{"compound": "Rb3PtO2", "space_group": "Pnnm", "method": "r2SCAN+rVV10", "E_f [eV/atom]": -1.06}
{"compound": "Sr₂InGeS₅", "space_group": "No. 36", "method": "DFT (r2SCAN)", "E_f [eV/atom]": -1.40}
{"compound": "Ca₂NiTeO₆", "space_group": "No. 14", "method": "r2SCAN+U", "E_f [eV/atom]": -2.24}
{"compound": "W₂IrRu", "space_group": "No. 65", "method": "hybrid DFT (HSE06)", "remark": "doubtful: it includes the strain energy of another functional's geometry", "E_f [eV/atom]": -0.13}
{"compound": "TiRe₄N₃", "space_group": "No. 194", "method": "DFT (r2SCAN)", "E_f [eV/atom]": -0.51}
{"compound": "Mg3Hg2Se5", "space_group": "I-4m2", "method": "DFT (r2SCAN)", "E_f [eV/atom]": -0.97}
{"compound": "BeB2O4", "space_group": "P21/m", "method": "DFT (r2SCAN)", "E_f [eV/atom]": -2.67}
{"compound": "In₂Ga₅P₃As₄", "space_group": "No. 160", "method": "SCAN+rVV10", "E_f [eV/atom]": -0.34}
{"compound": "Ba₄AlNbO₈", "space_group": "No. 65", "method": "DFT (r2SCAN)", "E_f [eV/atom]": -3.13}
{"compound": "Rh₄IrPt₃", "space_group": "No. 12", "method": "DFT (r2SCAN)", "E_f [eV/atom]": -0.02}
{"compound": "metaboric acid", "space_group": "No. 29", "method": "DFT (r2SCAN)", "E_f [eV/atom]": -1.96, "observed": "HBO2 (phase not stated): formation enthalpy -794.25 kJ/mol (298.15 K)"}
{"compound": "Cu₂In₂STeSe₂", "space_group": "No. 5", "method": "SCAN", "remark": "doubtful: it includes the strain energy of another functional's geometry", "E_f [eV/atom]": -0.47}
{"compound": "ZrNi2P2", "space_group": "I4/mmm", "method": "DFT (r2SCAN)", "E_f [eV/atom]": -0.91}
{"compound": "CoPdZn2", "space_group": "P4/mmm", "method": "DFT (r2SCAN)", "E_f [eV/atom]": -0.26}
{"compound": "CaSi₂₃", "space_group": "No. 223", "method": "DFT (r2SCAN)", "E_f [eV/atom]": 0.06}
{"compound": "CaPdGe", "space_group": "No. 14", "method": "SOGGA", "remark": "doubtful: it includes the strain energy of another functional's geometry", "E_f [eV/atom]": -0.78}
{"compound": "AcZnGeH", "space_group": "P3m1", "method": "DFT (r2SCAN)", "E_f [eV/atom]": -0.74}
{"compound": "BaAu₂InSn", "space_group": "No. 129", "method": "PET-MAD-S 1.6 (machine-learned potential)", "E_f [eV/atom]": -0.65}
{"compound": "ScPtPdZn", "space_group": "No. 119", "method": "hybrid DFT (HSE06)", "remark": "doubtful: it includes the strain energy of another functional's geometry", "E_f [eV/atom]": -1.06}
{"compound": "KFeO2", "space_group": "Pbca", "method": "vdW-DF2", "E_f [eV/atom]": -1.86, "observed": "formation enthalpy -691 kJ/mol (298 K, thermochemical tables)"}
{"compound": "Ir2In3", "space_group": "P-3m1", "method": "DFT (r2SCAN)", "E_f [eV/atom]": -0.23}
{"compound": "HfZr₂Ir₂PdAl₃", "space_group": "No. 38", "method": "DFT (r2SCAN)", "E_f [eV/atom]": -0.95}
{"compound": "K2Er2NpSe6", "space_group": "C2/m", "method": "r2SCAN+rVV10", "E_f [eV/atom]": -1.92}
{"compound": "WPt", "space_group": "P2/m", "method": "DFT-PBEsol", "E_f [eV/atom]": -0.16}
{"compound": "CaLaNi4", "space_group": "F-43m", "method": "DFT (r2SCAN)", "E_f [eV/atom]": -0.20}
{"compound": "In₂Ru", "space_group": "No. 123", "method": "DFT (r2SCAN)", "E_f [eV/atom]": -0.16}
{"compound": "LaSc₃As₄Te₄", "space_group": "No. 6", "method": "MACE-MPA-0 (machine-learned potential)", "E_f [eV/atom]": -1.03}
{"compound": "ScZr₆Fe₂", "space_group": "No. 12", "method": "DFT (r2SCAN)", "E_f [eV/atom]": 0.02}
{"compound": "ZnAlCrO₄", "space_group": "No. 74", "method": "r2SCAN+U", "E_f [eV/atom]": -2.62}
{"compound": "Ba₂CdB₂O₆", "space_group": "No. 166", "method": "vdW-DF-cx", "E_f [eV/atom]": -2.69}
{"compound": "BaNi₄O₈", "space_group": "No. 166", "method": "DFT (r2SCAN)", "E_f [eV/atom]": -1.37}
{"compound": "CoAu₃Ta₄", "space_group": "No. 164", "method": "PET-OMat-S (machine-learned potential)", "E_f [eV/atom]": 0.45}